Cs2HgSe2 (Pbam); r2SCAN+rVV10; calculated band gap Eg 2.26 eV; vs experiment: optical gap 3.0 eV (at an unstated temperature, by diffuse reflectance, on a powder)
GdTa0.875Nb0.125O4 (C2/c, monoclinic), random alloy; r²SCAN; atomic volume 12.6 A^3/atom
Ac2ZrN2S2 (I4/mmm); r²SCAN; energy spacing of the two uppermost valence bands 0.00 eV
Sr2Ni4SnAs3 (P-4m2); r²SCAN; Sr-site Vzz -2.05 ×10²¹ V/m²; η of the EFG at Sr 0.92; absolute value of eQV_zz/h at the strontium nucleus 15.2 MHz; highest zero-field quadrupole resonance frequency of the Sr nuclei 2.34 MHz; Sn-site Vzz -22.5 ×10²¹ V/m²; η of the EFG at Sn 0.00
Sc2Pd5Au (Pbam, orthorhombic); r²SCAN; shear modulus of elasticity 74.4 GPa; tensile modulus 193 GPa; Poisson's ratio 0.30; density ρ 10.7 g/cm3; bulk modulus 161 GPa; A^U 0.31
La6Bi2AsSe3 (C2/m, monoclinic); r2SCAN+rVV10; Fermi-level DOS projected onto Se 4p orbitals (per eV per Se atom) 0.050
Mg3MoN4 (Pmn21), Mo vacancy; r2SCAN with HSE06 band edges (remark: further charges may be stable); zero-phonon transition energy for electron capture by the q = +2 defect 2.25 eV; structural relaxation energy after a defect of charge +2 captures an electron 0.78 eV; mean energy of the phonons coupled to electron capture by a center of charge +2 37 meV; lower bound on the Huang–Rhys factor S for electron capture in charge state +2 20.9; classical barrier for nonradiative electron capture in the +2 charge state 0.69 eV; PL band maximum ħω_max for radiative capture of a CBM electron in charge state +2 1.47 eV
SnGeSi4 (P3m1, trigonal); PBEsol; atomic volume 22.6 A^3/atom